## beta-Y$_{2}$NCl$_{3}$, at 600 K
DFT (r2SCAN) results
third- to second-order force ratio F$_{3}$/F$_{2}$ in percent at classical thermal displacements: 23
percentage contribution of four-phonon processes to the scattering of heat-carrying phonons: 11
Wigner coherence term as a percentage of total κ$_{L}$: 12

## Au$_{14}$SnSb (Amm2)
DFT (r2SCAN) results
ρλ product along the least favorable axis: 13.3 ×10⁻¹⁶ Ω m²

## Cu$_{3}$TaTe$_{3}$Se (R3m), at 300 K
r2SCAN+rVV10 results
median phonon mean free path for heat conduction: 86 nm
median speed of heat-carrying phonons: 1.7 km/s
κ-weighted median phonon relaxation time: 46 ps

## BiMgS$_{2}$Cl (C2/m)
DFT (r2SCAN) results
hull distance: 0.0 meV atom⁻¹
E$_{coh}$: 3.44 eV atom⁻¹
calculated density: 4.80 g cm⁻³
formation energy E$_{f}$ calculated with spin–orbit coupling (SOC): -1.141 eV atom⁻¹

## C$_{11}$H$_{13}$BrO (P2$_{1}$)
r2SCAN+rVV10 results
average partial charge on carbon by Bader partitioning: 0.02 e
average partial charge on hydrogen by Bader partitioning: 0.09 e
average partial charge on oxygen by Bader partitioning: -1.19 e
average partial charge on bromine by Bader partitioning: -0.11 e

## LaCu$_{3}$Ti$_{4}$O$_{12}$ (Im$\bar{3}$)
r2SCAN+U results
L* value: 53
color coordinate a*: -1
b*: -6
colour coordinate C* (CIELAB): 6

## SrWON$_{2}$ (P1)
HSE06 + spin-orbit coupling results
thermopower S (undoped, T = 900 K): -236 μV/K

## NbRh (P4/mmm), +0.8% biaxial strain in the (100) plane
BEEF-vdW results
V/N: 16.2 A^3/atom
expt.: unstrained NbRh (P4/mmm): volume = 15.38 Å³/atom (diffraction)

## Tl$_{2}$ZnCoF$_{6}$ (Fm$\bar{3}$m)
hybrid DFT (HSE06) results
calculated bandgap energy: 4.73 eV

## YBiO$_{3}$ (Pnma), holes
r2SCAN + spin-orbit coupling results
Seebeck coefficient S at T = 300 K and doping concentration 1e+18 cm⁻³: 551 μV/K
Seebeck coefficient S at T = 300 K and doping concentration 1e+19 cm⁻³: 354 μV/K
Seebeck coefficient S at T = 300 K and doping concentration 1e+20 cm⁻³: 171 μV/K
Seebeck coefficient S at T = 300 K and doping concentration 1e+21 cm⁻³: 55 μV/K

## Li$_{7}$Ge$_{2}$ (Cmmm), n-type conduction
HSE06 + spin-orbit coupling results
Seebeck coefficient S at T = 300 K and doping concentration 1e+18 cm⁻³: -3 μV/K
Seebeck coefficient S at T = 300 K and doping concentration 1e+19 cm⁻³: -3 μV/K
Seebeck coefficient S at T = 300 K and doping concentration 1e+20 cm⁻³: -3 μV/K
Seebeck coefficient S at T = 300 K and doping concentration 1e+21 cm⁻³: -1 μV/K

## Ti$_{15}$WSi$_{16}$ (Cm)
DFT (r2SCAN) results
calculated density: 4.79 g cm⁻³
decomposition energy (negative if stable): 18 meV atom⁻¹
E$_{coh}$: 5.53 eV atom⁻¹
DOS at the Fermi level: 0.36 per eV per atom

## Sc$_{8}$GeSe$_{4}$S$_{3}$ (R$\bar{3}$m)
DFT (r2SCAN) results
unsigned quadrupole coupling constant (QCC) of S: 1.05 MHz
frequency of the uppermost S NQR line: 0.539 MHz

## Fe$_{6}$Co (I4/mmm), (0 0 1)-oriented surface, 9.8 Å film
BEEF-vdW results
magnetic moment: 2.52 μ_B/atom

## MgGeTeO6 (P-31c)
DFT (r2SCAN) results
rms atomic displacement of magnesium per Cartesian direction at 0 K: 0.053 Å
rms atomic displacement of germanium per Cartesian direction at 0 K: 0.033 Å
rms atomic displacement of tellurium per Cartesian direction at 0 K: 0.028 Å
rms atomic displacement of oxygen per Cartesian direction at 0 K: 0.051 Å

## WMoSe2S2 (P-6m2), Nb on Mo's site, in the growth that favours it most
r2SCAN+rVV10 with HSE06 band edges results
E$_{form}$ (E$_{F}$ at midgap): 0.21 eV

## U$_{2}$RhC$_{2}$ (I4/mmm)
DFT (r2SCAN) results
density of states at the Fermi level: 0.71 per eV per atom

## Au2Cu (I4/mmm)
PET-OMAD-S (machine-learned potential) results
bulk modulus: 157 GPa

## LaPtAu$_{11}$ (C2/m)
DFT (r2SCAN) results
ε$_{2}$ at 3 eV excluding the intraband (Drude) term: 10
ε$_{2}$ at 5 eV excluding the intraband (Drude) term: 5.7

## Fe$_{7}$Ir (P4/mmm)
PBEsol+DMFT results
long-time d-shell moment in the paramagnet (maximum over sites): 2.035 Bohr magnetons
largest unscreened (instantaneous) d-shell local moment: 2.468 Bohr magnetons

## YbTl (Pm$\bar{3}$m)
DFT (r2SCAN) results
ħω_p (intraband, unscreened): 5.09 eV
lowest plasmon energy ħω_pl: 11.10 eV
−ε′/ε″ (633 nm): 0.42
α$_{s}$ (opaque sample): 33 %
visible transmittance T$_{vis}$ at a film thickness of 10 nm: 25 %
average interband ε₂ between 800 and 2500 nm: 42

## La$_{2}$RhPt$_{7}$P (Amm2)
DFT (r2SCAN) results
bulk modulus: 177 GPa

## VW$_{4}$Si$_{10}$ (Fmmm), (0 1 0)-oriented surface, 7.8 Å film
rev-vdW-DF2 results
D(E) averaged from about 0.2 eV below to about 0.2 eV above E$_{F}$: 0.641 states/eV per atom

## CdBeSe2 (I-42d), holes
r2SCAN + spin-orbit coupling results
highest power factor normalised by the relaxation time at 300 K with a Seebeck coefficient of magnitude no less than 100 microvolts per K: 7.9 ×10¹⁰ W/(m K² s)